First-principles data

We ran GW (G₀W₀@r2SCAN) on Ba2Bi2O2Se3 (space group C2/m) and found that its computed VBM–CBM gap is 2.21 eV. When Ni3ZnAl2 (space group P4/mmm, #123) is calculated with r²SCAN, the elastic stiffness constant C11 is 206 GPa, the elastic stiffness constant C12 is 159 GPa, the elastic stiffness constant C13 is 158 GPa, the elastic stiffness constant C33 is 202 GPa, the elastic stiffness constant C44 is 130 GPa and the elastic stiffness constant C66 is 129 GPa. When NaCrF4 (space group P2_1/c, #14) is calculated with r2SCAN+U, the maximum sphere-projected spin moment is 2.35 Bohr magnetons, the avg. spin splitting (VBM − 1 eV to VBM) is 0.006 eV, the average spin splitting in the lowest 1 eV of unoccupied states is 0.007 eV and the altermagnetic stabilisation energy, min E_other − min E_AM is 0.0 meV per magnetic atom. When a (1 0 0) slab of Sc4SbTe3 (space group I4/mmm, #139) (14.5-Å-thick slab) is calculated with HISS, the work function is 3.21 eV. We ran r²SCAN on Cu3VO4 (space group I-42m, #121) and found that its slope of ω(P) for the highest-energy phonon is 4.0 cm-1/GPa, its γ_i of the highest-frequency mode is 0.77, its smallest Gruneisen parameter of phonon modes at 50 cm-1 and above is -3.8 and its incompressibility is 134 GPa. When the 193Ir Mössbauer spectrum of NiIr3Ga3 (space group Cmmm) is calculated with r²SCAN, the ⟨δ⟩ relative to Ir metal is -0.77 mm/s. When LaNi2Zn3 (space group P6/mmm, #191) is calculated with r²SCAN (remark: metallic, and in good metals electrons carry most of the heat), the Pugh's ratio B/G is 2.60, the speed of longitudinal sound waves is 4.54 km/s, the transverse sound velocity is 2.29 km/s, the average acoustic velocity is 2.56 km/s, the Θ_D is 302 K and the glass limit of κ_lat is 0.79 W/(m K). When Ta4Nb3Rh (space group P4/mmm, #123) is calculated with r²SCAN, the shear modulus is 55.5 GPa, the elastic modulus is 153 GPa, the Poisson coefficient is 0.38, the density is 13.2 g/cm3, the hydrostatic bulk modulus is 205 GPa and the universal anisotropy factor A_U is 0.07. When Sr7Ir4O19 (space group P-1, #2) is calculated with r²SCAN, the mean-field ordering temperature is 265 K, the T_CW is -284 K, the bandwidth of the spin-wave dispersion is 59 meV and the fastest spin-wave speed is 21 km/s. When LiCaUF8 (space group I-4, #82) is calculated with r2SCAN+U, the energy separation between the spin-up and spin-down valence band maxima is 1.89 eV and the CBM offset between the two spin channels is 0.67 eV. We ran HSE06 on the (100) surface of Ag2VO(P2O7) (space group P21/c) (ending in O (out of AgO) over Ag (out of AgO) and OP, from the bulk band edges) and found that its surface electron affinity is 4.28 eV. We ran r²SCAN on Zn4Ga (space group C2/m) and found that its density of electronic states at ε_F is 0.23 per eV per atom. When Im-3m Ta(110) on R-3m La2GeI2(0001) is calculated with r2SCAN+rVV10, the minimum interfacial distance is 2.98 Å and the interface dipole potential is 0.582 eV. We ran HSE06 on Cd3GeO4 (space group P1) and found that its computed lowest direct band-gap energy E_dir is 2.261 eV and its median optical transition energy is 6.033 eV. When Fe2CoRh (space group P4/mmm, #123) is calculated with r²SCAN, the volume per atom is 12.5 Å3/atom. When Fe2MoO6 (space group Cc, #9) is calculated with r2SCAN+U, the formation energy per atom is -1.71 eV atom⁻¹. We ran r²SCAN on Cu3CdFe4O12 (space group Im-3) and found that its T_CW is -296 K. We ran r2SCAN with HSE06 band edges on a Sn vacancy (VSn) in rutile SnO2 (space group P4_2/mnm, #136) and found that its ε(−3/−4) − E_v is 2.66 eV and its E_c − ε(−3/−4) is 0.18 eV. Measurements on AgAl (R-3m) find a volume of 17.18 Å³/atom (diffraction). We ran r²SCAN on AgAl (space group P2_1/m, #11) and found that its volume per atom is 16.8 Å3/atom. We ran r²SCAN on Cu2Mg7O9 (space group P-1) (at 600 K) and found that its phonon frequency below which 50% of the heat is carried is 104 cm^-1 and its phonon frequency below which 90% of the heat is carried is 363 cm^-1. When Yb2AgPtSb2 (space group P-4m2, #115) is calculated with rMS-RPBEl, the volume per atom is 24.4 Å3/atom. When Sc4ZrN4 (space group R-3m) is calculated with r²SCAN, the K_0 is 162 GPa. When CrGe2 (space group P6_222, #180) is calculated with PBEsol+DMFT, the maximum long-time d-shell magnetic moment in the paramagnetic phase is 0.263 Bohr magnetons and the largest equal-time local magnetic moment of any d shell is 1.988 Bohr magnetons. When Hf4SnC2Sb (space group P-6m2, #187) is calculated with r²SCAN, the average Bader charge of Hf is 1.67 e, the average Bader charge of Sn is -1.00 e, the average Bader charge of C is -2.28 e and the average Bader charge of Sb is -1.09 e. When ThOSe (P4/nmm) is measured, the density is 9.49 g/cm³ (PbFCl type, X-ray density, X-ray diffraction). When ThOSe (space group P4/nmm, #129) is calculated with optB86b-vdW, the density is 9.51 g/cm3 and the formation energy with respect to competing phases is -106 meV/atom. When Ca2AmSbO6 (space group Pc, #7) is calculated with HSE06, the computed minimum vertical gap between the valence and conduction bands is 3.28 eV. When ordered Al1.5Ga0.5CO (space group Fmm2, #42) (uniaxial strain ∥ [010]: -0.8%) is calculated with r²SCAN, the frequency of the lowest Γ-point optical mode (negative values denote imaginary frequencies) is 169.9 cm^-1, the mean electronic dielectric constant ε_∞ is 5.197 and the directionally averaged long-wavelength refractive index is 2.280. When Ba2Bi2O5 (space group P2_1/c, #14) is calculated with r²SCAN, the volume per atom is 18.9 Å3/atom. We ran r²SCAN on LaY2Sn (space group Cmcm, #63) and found that its formation energy per atom is -0.53 eV atom⁻¹. When an In (001)/CsICl2 (12-32) stack is calculated with r2SCAN+rVV10 (remark: this method failed a lab check: work of separation), the work of separation W_sep is 0.763 J/m². When KSrCrBr6 (space group P-31c, #163) is calculated with r2SCAN+U+rVV10, the net magnetic moment μ is 0.33 μB/atom. We ran HSE06 on a (11-20) slab of CaSc2TiO6 (space group R3, #146) (top layer O, then O and O, from the bulk band edges) and found that its VBM depth below vacuum is 7.58 eV.